Calculated properties

Mo1 Rh2 Zn1 (P4/mmm) by r2SCAN => median phonon energy weighted by contribution to the resistivity at 77 K 16 meV
Gd5 Sn3 (P63/mcm) by r2SCAN => logarithmic volume derivative of the magnetic moment 0.03, bulk modulus 59.2 GPa
Ti2SnO6 (P-31m) by r²SCAN+rVV10 => theoretical density 5.36 g/cm^3, energy relative to competing phases 39 meV atom⁻¹, atomization energy per atom 6.24 eV/atom
BaPbO3 (Imma) by r2SCAN => minimum Pb–O interatomic distance 2.17 Å, minimum Ba–O interatomic distance 2.69 Å
Ba2 O2 Sb2 Zn3 (I4/mmm) by r2SCAN => principal EFG component V_zz at the Ba site 0.85 ×10²¹ V/m², EFG asymmetry parameter η at the Ba site 0.00, absolute value of the nuclear quadrupole coupling constant of barium 4.87 MHz, highest ν_NQR(Ba) 2.44 MHz, principal EFG component V_zz at the Sb site 5.46 ×10²¹ V/m², EFG asymmetry parameter η at the Sb site 0.00
chalcopyrite CdSiSb2, antisite silicon on the antimony sublattice by HSE06 => acceptor ionization energy (0/−) 0.01 eV, E_c − ε(0/−) 0.93 eV
ottemannite tin sesquisulfide by LDA => calculated band gap 0.27 eV [measured: band gap 1.15 eV (powder, optical measurement)]
TiSi2-type RuAl2(101) on orthorhombic SrCaSi(001) by r²SCAN+rVV10 with HSE06 band edges => hole barrier from RuAl2 into SrCaSi 0.856 eV, electron barrier from SrCaSi into RuAl2 0.609 eV
C1 Dy3 Sn1 (Pm-3m) by r2SCAN => minimum Dy–C interatomic distance 2.44 Å, minimum Dy–Sn interatomic distance 3.44 Å
YbCuAl (P-62m) by r2SCAN => N(E_F) with SOC 1.75 per eV per atom
Ir1 P1 Sb1 (P21/c) by r²SCAN with spin–orbit coupling (remark: The undoped crystal's own electrons and holes change the coefficient by 10 μV/K or more up to 10¹⁸ per cm³ at 900 K, and the second set's often at heavier doping and lower temperature too. Those values hang on the gap, and on giving electrons and holes the same relaxation time. r2SCAN usually makes a gap too narrow. HSE06 gives these bands a gap of 1.39 eV) => undoped electrical conductivity over relaxation time along the best-conducting direction at 600 K 0.00083 ×10¹⁸ per Ω m s, undoped electrical conductivity over relaxation time along the best-conducting direction at 900 K 0.045 ×10¹⁸ per Ω m s, second-highest principal conductivity over scattering time at 600 K without doping 0.00051 ×10¹⁸ per Ω m s, second-highest principal conductivity over scattering time at 900 K without doping 0.027 ×10¹⁸ per Ω m s, smallest eigenvalue of the σ/τ tensor at zero doping and 600 K 0.00030 ×10¹⁸ per Ω m s, smallest eigenvalue of the σ/τ tensor at zero doping and 900 K 0.019 ×10¹⁸ per Ω m s
Al1 Ti2 Zr1 (Amm2) by r2SCAN => G-modulus 54 GPa, elastic modulus 137 GPa
P2 Se6 Ti1 (R3), absolute temperature 600 K by r²SCAN+rVV10 => frequency at which the normalised accumulated lattice thermal conductivity for 100 nm crystallites reaches 50% 41 cm^-1, frequency at which the normalised accumulated lattice thermal conductivity for 100 nm crystallites reaches 90% 103 cm^-1
Cd1 Cs1 Cu1 O2 (P2/c) by r2SCAN => formation energy from the elements -1.10 eV/atom
Al1 Cu1 S1 Se1 (I212121), sulfur-site vacancy by HSE06 => ε(2+/0) − E_v 0.53 eV, E_c − ε(2+/0) 2.09 eV, acceptor ionization energy (0/−) 1.84 eV, E_c − ε(0/−) 0.79 eV, ε(−/2−) − E_v 2.38 eV, E_c − ε(−/2−) 0.24 eV
Ca1 Ge1 O5 Si1 (C2/c) by HSE06+BSE => refractive index at 589 nm including excitonic effects 1.879
GdRhCl6 (C2) by r²SCAN+rVV10 => minimum Rh–Cl interatomic distance 2.36 Å, minimum Gd–Cl interatomic distance 2.66 Å
Mn1 Ni4 Pt1 (Cmmm) by r²SCAN with spin–orbit coupling => spin magnetisation 1.14 T
Rh2 V1 W1 (P4/mmm) by r2SCAN => wavelength of the reflectance dip 410 nm, reflectance at the dip 59 %
As2 Ca1 Ga2 (R-3m), carbon substitutional on arsenic, defect formation energy minimized over growth conditions by r²SCAN with HSE06 band edges => formation energy with the Fermi level at midgap 1.14 eV
Al2 Ir1 Ru3 Ta2 (P4mm) by r2SCAN => DOS within ~0.4 eV of E_F 0.510 states/eV per atom
In3 Sr2 Zn1 (Cm) by r2SCAN => 400–700 nm absorption cross section per volume of a sphere in water in the small-particle limit 13 μm²/μm³, 700–1350 nm absorption cross section per volume of a sphere in water in the small-particle limit 4.4 μm²/μm³
Cu2 La2 Pt1 (C2/m) by r2SCAN => formation energy from the elements -0.57 eV/atom
zinc dibromide (I41/acd) by r²SCAN+rVV10 => c_v at 298 K 0.319 kJ/(kg K)